DFT results

Compound  Symmetry  System  Theory  Remark  Maximum zone-center phonon frequency (no LO-TO splitting) [cm⁻¹]  lab value
tetragonal Pt₂Mo₅Ti  #115  -  GGA-PBEsol  without LO-TO splitting  337  -
tetragonal AlIn₂As₂Sb  #119  -  PET-MAD-S 1.6 (machine-learned potential)  without LO-TO splitting  338  -
scheelite-type YVO4  I41/a  -  r²SCAN  without LO-TO splitting  847  highest zone-centre phonon = 829.4 cm⁻¹ (Raman scattering)
MgZnSSe  P3m1  -  PET-OMAD-S (machine-learned potential)  without LO-TO splitting  343  -
AlB2-type scandium diboride  -  -  GGA-PBEsol  without LO-TO splitting  768  -
trigonal AgRhRu₂  #156  -  r²SCAN  without LO-TO splitting  260  -
L10 titanium aluminide  -  at 4 GPa  PET-OMAD-S (machine-learned potential)  without LO-TO splitting  327  -
hcp yttrium  -  -  GGA-PBEsol  without LO-TO splitting  153  -
orthorhombic Cs₂PoSeS  #44  -  GGA-PBEsol  without LO-TO splitting  222  -
tetragonal Al₅RuTa₂  #123  -  MACE-MPA-0 (machine-learned potential)  without LO-TO splitting  356  -
calcium carbide-I  #139  +1.5% uniaxial strain along [110]  GGA-PBEsol  without LO-TO splitting  1863  unstrained CaC2 (I4/mmm): highest zone-centre phonon = 1860 cm⁻¹ (powder)
chalcopyrite AgGaS2  I-42d  started as Cc  GGA-PBE  without LO-TO splitting  333  highest zone-centre phonon = 368 cm⁻¹ (a transverse E mode)
NiAl2  Cmcm  -  GGA-PBEsol  without LO-TO splitting  419  -
trigonal AlBPSb  #156  -  GGA-PBEsol  without LO-TO splitting  660  -
galena (lead sulfide)  #225  at 3 GPa  GGA-PBEsol  without LO-TO splitting  101  PbS (Fm-3m) at ambient pressure: highest zone-centre phonon = 65.04 cm⁻¹ (300 K, zone-centre TO phonon)
tetragonal Al₂RhMo  #123  -  GGA-PBEsol  without LO-TO splitting  394  -